Simulation summary

r²SCAN run on SrTiF6 [R-3] finished: magnetization M = 0.0 μB/atom
r²SCAN run on Y4Mn3Co3Al2 [C2/m] finished: magnetization M = 0.1 μB/atom
r²SCAN+U+rVV10 run on TlCoCrCl6 [C2] finished: magnetization M = 0.0 μB/atom
r²SCAN run on Rb2SrPu3O12 [P-1] finished: magnetization M = 0.1 μB/atom
r²SCAN run on Ca8RuIn2 [C2/m] finished: magnetization M = 0.0 μB/atom
r²SCAN run on MnCo3 [P4/mmm] finished: magnetization M = 2.2 μB/atom [experiment: Co0.75Mn0.25 (alloy, Fm-3m): saturation moment per atom = 0.5 μB (magnetisation)]
r²SCAN run on Zn2GeN2 [P3m1] finished: magnetization M = 0.0 μB/atom
r²SCAN run on Mg3Ir2In2 [R-3m] finished: magnetization M = 0.0 μB/atom
r²SCAN run on Nb2Fe3Ga [P63/mmc] finished: magnetization M = 0.0 μB/atom
r²SCAN run on Hf2FeCo2IrAl2 [P-4m2] finished: magnetization M = 0.0 μB/atom
BEEF-vdW run on Cu3Au-type CrPt3, biaxial ε∥ = +1.5%, (110) plane finished: magnetization M = 0.7 μB/atom [experiment: unstrained CrPt3 (Cu3Au type, Pm-3m): saturation moment per atom = 0.545 μB (0 K, ordered state)]
GGA-PBEsol run on FeNi3 [I4/mmm], at the lattice parameters of FePd3 finished: magnetization M = 1.2 μB/atom [experiment: unstrained FeNi3 (Cu3Au type, Pm-3m): saturation moment per atom = 1.2 μB (ordered, approximate)]
r²SCAN run on CuCo4S8 [F-43m] finished: magnetization M = 0.0 μB/atom
r²SCAN+rVV10 run on GeSiO4 [Cmmm] finished: magnetization M = 0.0 μB/atom
r²SCAN run on La5B3O13 [P63/m] finished: magnetization M = 0.1 μB/atom
r²SCAN+U run on Fr3UCl6 [P21/c] finished: magnetization M = 0.3 μB/atom